V2RuIr (space group I4/mmm) by GGA-PBE => volume 13.8 Å³ per atom
Sr2GaSbO6 (space group R-3) by r²SCAN => calculated band gap 2.28 eV [expt.: Sr2GaSbO6 (I4/m): band gap = 3.52 eV (powder, 295 K, diffuse reflectance)]
K2CuSb (space group Cmcm) by GGA-PBE => density 3.27 g/cm³, energy above competing phases 1 meV/atom, cohesive energy 2.31 eV/atom
Rb2AgF5 (space group P4/mmm) by r²SCAN => net magnetic moment 0.00 μB per atom
CsAgBrCl (space group P4/nmm) by r2SCAN+rVV10 => density 4.62 g/cm³, energy above competing phases 3 meV/atom, cohesive energy 3.07 eV/atom
NiMnF4 (space group I4/mcm) by r2SCAN+U => formation energy -2.54 eV per atom
full-Heusler HfPd2In by PET-OMAD-S (machine-learned potential) => shear modulus (Hill average) 40.21 GPa, Young's modulus (Hill average) 110.8 GPa, elastic constant C11 172.5 GPa, elastic constant C12 139.6 GPa, elastic constant C44 71.95 GPa, Poisson's ratio (Hill average) 0.377
K2AuP (space group Cmcm), on the lattice of K2AgP by LDA => calculated smallest direct gap 0.797 eV
RuBeP (space group P4/nmm) by r²SCAN => bulk modulus 202 GPa
antifluorite Rb2Te, -3% uniaxial strain along [001] by GW (G0W0@LDA) => calculated smallest direct gap 3.403 eV
Ba3GeCl2 (space group Pnma) by HSEsol => calculated band gap 0.43 eV
MgZnO2 (space group P4/mmm), +1.6% biaxial strain in the (110) plane by rigid-ion Morse (force field) => volume 9.5 Å³ per atom
ferroelectric LiTaO3 (space group R3c) by r²SCAN => density 7.45 g/cm³, energy above competing phases -38 meV/atom, cohesive energy 6.53 eV/atom [expt.: density = 7.5 g/cm³ (single crystal)]
monazite-type BiAsO4 by HSE => calculated least direct gap 4.94 eV
pyrite-type RuS2 by GGA-PBEsol => shear modulus (Hill average) 132.4 GPa, Young's modulus (Hill average) 324.6 GPa, elastic constant C11 448.3 GPa, elastic constant C12 71.66 GPa, elastic constant C44 104.3 GPa
ScInO3 (space group P63/mmc), neutral Sc-on-In antisite, 30-atom cell, from the pure elements by GGA-PBE => formation energy -4.53 eV